First-principles data

r2SCAN predicts that WMo [Cmme, orthorhombic] has an elastic constant (C11) of 525 GPa, an elastic constant (C12) of 183 GPa, an elastic constant (C13) of 181 GPa, an elastic constant (C22) of 483 GPa, an elastic constant (C23) of 224 GPa and an elastic constant (C33) of 480 GPa.

r²SCAN+rVV10 and r²SCAN gives C3H4AgN3 [Pna21, orthorhombic] an elastic constant (C44) of 5.7 GPa, an elastic constant (C55) of 5.5 GPa and an elastic constant (C66) of 9.4 GPa.

r2SCAN gives Zn2Ga5Al4 [P-1] an elastic constant (C44) of 7.5 GPa, an elastic constant (C55) of 5.9 GPa, an elastic constant (C66) of 7.8 GPa, an elastic constant (C14) of 0.2 GPa, an elastic constant (C15) of 0.8 GPa and an elastic constant (C16) of 0.3 GPa.

r²SCAN+rVV10 predicts that Y5PSe5 [C2/m, monoclinic] has an elastic constant (C46) of 0.0 GPa.

r2SCAN gives Cs2Mo3O10 [C2/c, monoclinic] an elastic constant (C44) of 7.0 GPa, an elastic constant (C55) of 16.8 GPa, an elastic constant (C66) of 6.3 GPa, an elastic constant (C15) of -1.7 GPa, an elastic constant (C25) of -4.4 GPa and an elastic constant (C35) of 1.0 GPa.

r2SCAN gives Cu2SbTe [P-6m2, hexagonal] an elastic constant (C11) of 126 GPa, an elastic constant (C12) of 72.2 GPa, an elastic constant (C13) of 63.7 GPa, an elastic constant (C33) of 115 GPa and an elastic constant (C44) of 23.3 GPa.

r2SCAN gives LuBiO4 [P2/c, monoclinic] an elastic constant (C11) of 326 GPa, an elastic constant (C12) of 94.2 GPa, an elastic constant (C13) of 103 GPa, an elastic constant (C22) of 244 GPa, an elastic constant (C23) of 94.3 GPa and an elastic constant (C33) of 257 GPa.

r2SCAN gives BaCaCuO3 [C2/m] an elastic constant (C11) of 189 GPa, an elastic constant (C12) of 81.1 GPa, an elastic constant (C13) of 66.0 GPa, an elastic constant (C22) of 191 GPa, an elastic constant (C23) of 54.7 GPa and an elastic constant (C33) of 164 GPa.

r2SCAN predicts that MnNi2Zn2 [C2/m, monoclinic] has an elastic constant (C46) of -9.5 GPa.

r²SCAN+U predicts that Ca2CoPtO6 [P-1, triclinic] has an elastic constant (C24) of 5.1 GPa, an elastic constant (C25) of 13.2 GPa, an elastic constant (C26) of -14.4 GPa, an elastic constant (C34) of -4.6 GPa, an elastic constant (C35) of 28.5 GPa and an elastic constant (C36) of 6.5 GPa.

r2SCAN predicts that Hf3Cu2In3 [P-62m, hexagonal] has an elastic constant (C11) of 184 GPa, an elastic constant (C12) of 71.6 GPa, an elastic constant (C13) of 99.1 GPa, an elastic constant (C33) of 146 GPa and an elastic constant (C44) of 87.7 GPa.

r2SCAN predicts that Na5InS4 [P21/m, monoclinic] has an elastic constant (C11) of 32.7 GPa, an elastic constant (C12) of 16.5 GPa, an elastic constant (C13) of 15.4 GPa, an elastic constant (C22) of 51.6 GPa, an elastic constant (C23) of 28.4 GPa and an elastic constant (C33) of 49.5 GPa.

r2SCAN predicts that ZrNb3O6 [R-3] has an elastic constant (C11) of 234 GPa, an elastic constant (C12) of 114 GPa, an elastic constant (C13) of 102 GPa, an elastic constant (C33) of 226 GPa, an elastic constant (C44) of 82.7 GPa and an elastic constant (C14) of 22.3 GPa.

r²SCAN+rVV10 predicts that ZnN2H4Te [P21] (remark: elastically unstable) has an elastic constant (C44) of -1.1 GPa, an elastic constant (C55) of 12.0 GPa, an elastic constant (C66) of 11.8 GPa, an elastic constant (C15) of -1.6 GPa, an elastic constant (C25) of -0.7 GPa and an elastic constant (C35) of -1.4 GPa.

r2SCAN predicts that Zr6IrN [P-1] has an elastic constant (C44) of 71.1 GPa, an elastic constant (C55) of 64.2 GPa, an elastic constant (C66) of 35.1 GPa, an elastic constant (C14) of -0.1 GPa, an elastic constant (C15) of 8.8 GPa and an elastic constant (C16) of 12.0 GPa.

r2SCAN predicts that ScNiB3 [Cmcm, orthorhombic] has an elastic constant (C44) of 153 GPa, an elastic constant (C55) of 163 GPa and an elastic constant (C66) of 173 GPa.

r2SCAN gives MgAuZn [Cmcm, orthorhombic] an elastic constant (C44) of 28.2 GPa, an elastic constant (C55) of 52.9 GPa and an elastic constant (C66) of 41.3 GPa.

r2SCAN gives Chevrel-phase PbMo6Se8 an elastic constant (C15) of -1.0 GPa.

r2SCAN gives Rh3Pt3Sn2 [Pmmm] an elastic constant (C11) of 333 GPa, an elastic constant (C12) of 165 GPa, an elastic constant (C13) of 175 GPa, an elastic constant (C22) of 334 GPa, an elastic constant (C23) of 171 GPa and an elastic constant (C33) of 326 GPa.

r2SCAN gives Ba4In3Sn [Pmm2] an elastic constant (C44) of 10.7 GPa, an elastic constant (C55) of 12.8 GPa and an elastic constant (C66) of 21.5 GPa.

r²SCAN+rVV10 gives Ba2SnAsP [P21/m, monoclinic] an elastic constant (C44) of 4.8 GPa, an elastic constant (C55) of 19.8 GPa, an elastic constant (C66) of 7.0 GPa, an elastic constant (C15) of 7.1 GPa, an elastic constant (C25) of 8.2 GPa and an elastic constant (C35) of 7.4 GPa.

r2SCAN gives Ni5Rh2Ir [I4/mmm] an elastic constant (C11) of 387 GPa, an elastic constant (C12) of 143 GPa, an elastic constant (C13) of 180 GPa, an elastic constant (C33) of 307 GPa, an elastic constant (C44) of 147 GPa and an elastic constant (C66) of 80.2 GPa.

r2SCAN predicts that hexagonal ReB2 has an elastic constant (C11) of 674 GPa, an elastic constant (C12) of 159 GPa, an elastic constant (C13) of 126 GPa, an elastic constant (C33) of 1078 GPa and an elastic constant (C44) of 278 GPa. As measured, it has a C11 of 674 GPa (hexagonal ReB2 type, 295 K, resonant ultrasound spectroscopy), a C12 of 192 GPa (hexagonal ReB2 type, 295 K, resonant ultrasound spectroscopy), a C13 of 185 GPa (295 K, resonant ultrasound spectroscopy), a C33 of 1023 GPa (hexagonal ReB2 type, 295 K, resonant ultrasound spectroscopy) and a C44 of 269 GPa (hexagonal ReB2 type, 295 K, resonant ultrasound spectroscopy).

r2SCAN gives Cu2InGa3 [P-4m2, tetragonal] an elastic constant (C11) of 135 GPa, an elastic constant (C12) of 51.2 GPa, an elastic constant (C13) of 66.2 GPa, an elastic constant (C33) of 119 GPa, an elastic constant (C44) of 38.3 GPa and an elastic constant (C66) of 25.4 GPa.